Calculated properties

## NiZrSe2 (space group P3m1)
r²SCAN results
density: 6.54 g/cm³
energy above competing phases: 76 meV/atom
cohesive energy: 4.96 eV/atom
states at Fermi level: 0.03 per eV per atom

## Na2TaSbO6 (space group P21/m)
G0W0 from r2SCAN, before the exciton results
calculated band gap by G0W0, before the exciton: 4.93 eV

## Li4SnO4 (space group P-43m)
r2SCANh results
calculated least direct gap: 4.39 eV
density: 3.89 g/cm³
energy above competing phases: 89 meV/atom

## Mg2Mn3Se3S2 (space group I4/mmm)
r²SCAN results
magnetic moment: 0.00 μB per atom

## monoclinic LiYO2 (space group P21/c)
HSE results
calculated band gap: 5.80 eV

## NaLi2F3 (space group Immm)
GGA-PBEsol results
mean electronic relative permittivity: 2.003
long-wavelength refractive index (mean over directions): 1.415

## Ni3Ti2S2 (space group R-3m)
GGA-PBEsol results
lowest optical phonon at the zone centre (negative if imaginary): -100.2 cm⁻¹

## Cd4Te3Se (space group Cm)
GGA-PBEsol results
formation energy: -0.41 eV per atom

## SrLaCrO4 (space group I4mm)
r²SCAN results
density: 6.13 g/cm³
energy above competing phases: -25 meV/atom
cohesive energy: 6.09 eV/atom

## Er2PdSn6 (space group Cmmm)
r²SCAN results
density: 8.65 g/cm³
states at Fermi level: 0.317 per eV per atom

## Y2ScTl3 (space group P-3m1)
r²SCAN results
density: 8.97 g/cm³
cohesive energy: 3.49 eV/atom
states at Fermi level: 0.61 per eV per atom

## TiWC (space group R3m)
GGA-PBEsol results
calculated band gap: 0.00 eV

## LaAuAl4Ge2 (space group R-3m)
GGA-PBEsol results
phonon-limited resistivity at 300 K along the best direction: 14.27 μΩ cm
ratio of the highest to the lowest resistivity by direction: 3.96
phonon-limited resistivity at 77 K by Ziman's formula: 2.70 μΩ cm
rise of the phonon-limited resistivity with temperature at 300 K: 0.37 % per K
Drude lifetime of the electrons at 300 K: 18.9 fs
plasma energy in PBEsol: 3.69 eV

## AlB2-type VB2 (space group P6/mmm)
GGA-PBEsol results
lowest optical phonon at the zone centre (negative if imaginary): 487.6 cm⁻¹
resistivity from phonons at 300 K (in the basal plane): 8.452 μΩ cm
resistivity from phonons at 300 K (along c): 6.316 μΩ cm
electron-phonon coupling constant λ: 0.307
electrons' mean free path at 300 K: 9.870 nm
observed: resistivity = 16 μΩ cm (AlB2 type, 293 K), resistivity = 13 μΩ cm (295 K, handbook value)

## Cs2TlScCl6 (space group Fm-3m)
r2SCAN, averaged at 300 K results
mean hole mass: 0.837 mₑ

## YAcO2Cl2 (space group Imma)
HSE results
calculated least direct gap: 6.30 eV

## Ni3In2Se2 (space group R-3m)
r²SCAN results
calculated band gap: 0.00 eV

## Li2IBr (space group I-42d)
r²SCAN results
density: 3.18 g/cm³
energy above competing phases: 8 meV/atom
cohesive energy: 2.99 eV/atom

## Cs3Tl4Ca2Cl11 (space group Imm2)
HSE06 with spin-orbit coupling results
band gap with spin-orbit coupling in HSE06: 3.70 eV
spin splitting at the valence edge in HSE06: 7 meV
spin splitting at the conduction edge in HSE06: 173 meV
valley splitting of the valence edge in HSE06: 0.000 meV
excess of the least direct gap over the band gap with spin-orbit coupling in HSE06: 0.23 eV

## MgSiSb2 (space group Pna21)
MACE-MPA-0+D3(BJ) (machine-learned potential) results
volume: 29.9 Å³ per atom

## trigonal Ti2C (space group R-3m)
GGA-PBEsol results
density: 4.645 g/cm³
mean distance to the nearest neighbour: 2.095 Å
lattice constant a: 3.053 Å
lattice constant c: 14.31 Å
mean distance from the Ti site to its 3 nearest neighbours: 2.095 Å

## CaF2-type PtAl2
time-dependent r2SCAN results
main peak of electron energy loss by TDDFT: 18.6 eV

## rock-salt CsCl (space group Fm-3m), Te substituting for Cl, 1 in 16
HSE results
calculated widest gap near the Fermi level: 2.842 eV
calculated gap between filled and empty levels: 1.248 eV
net spin moment of the cell: 1 μB
largest spin moment on one atom: 0.468 μB
observed: undoped CsCl (CsCl type, Pm-3m): band gap = 8.3 eV (mostly low-temperature values)

## InAlCl6 (space group C2)
r2SCAN+rVV10 results
highest vibration at Γ, without the longitudinal shift: 375 cm⁻¹
strongest Raman line between 120 and 400 cm⁻¹: 294 cm⁻¹
scattering efficiency of the strongest Raman line between 120 and 400 cm⁻¹: 133.2 10⁻⁹ per cm and steradian
scattering efficiency of all the Raman lines between 120 and 400 cm⁻¹, longitudinal ones aside: 340.8 10⁻⁹ per cm and steradian
share of the strongest Raman line between 120 and 400 cm⁻¹ in the spectrum's area: 37 %